First-principles data

| Formula | Symmetry | System | Functional | Sommerfeld coefficient [mJ/(mol K²)] | observed |
|---|---|---|---|---|---|
| Zr2IrCo | R-3m | on the lattice of Ti2IrCo | PBEsol+DMFT | 11.608 | - |
| NbB2 | P6/mmm | same cell size and shape as WB2 | PBEsol+DMFT | 2.568 | NbB2 (P6/mmm): Sommerfeld coefficient 2.22 mJ/(mol K²) (roughly, below 10 K, by relaxation calorimetry, on a polycrystal) |
| half-Heusler MgNiSb | F-43m | - | PBEsol+DMFT | 4.023 | - |
| Y3TiN4 | Cmmm | - | PBEsol+DMFT | 3.920 | - |
| LiSmPd2P2 | P-3m1 | - | PBEsol+DMFT | 6.780 | - |
| LaCo2Pt2Si | Cmmm | - | PBEsol+DMFT | 42.528 | - |
| Nb2AuB2 | Cmmm | - | PBEsol+DMFT | 4.930 | - |
| ZrRuCoGe | P42/mmc | - | PBEsol+DMFT | 19.276 | - |
| Ta2Ga5Co | C222 | - | PBEsol+DMFT | 24.664 | - |
| Ca6NiAs2 | P-62m | (10-10) surface, 13.6 Å film | PBEsol+DMFT | 7.290 | - |
| Rh2Al3 | P-3m1 | - | PBEsol+DMFT | 7.205 | - |
| PdAgCuS4 | Imma | at 3 GPa | PBEsol+DMFT | 5.957 | - |
| Ti3In | Pm-3m | (111) surface, 4.7 Å film | PBEsol+DMFT | 31.448 | - |
| ZrPd2In | Fm-3m | (110) surface, 6.9 Å film | PBEsol+DMFT | 4.996 | - |
| V5Pd | Cmmm | - | PBEsol+DMFT | 15.564 | - |
| Zr2NiSbP | P63/mmc | +1.2% (0001) biaxial strain | PBEsol+DMFT | 5.845 | - |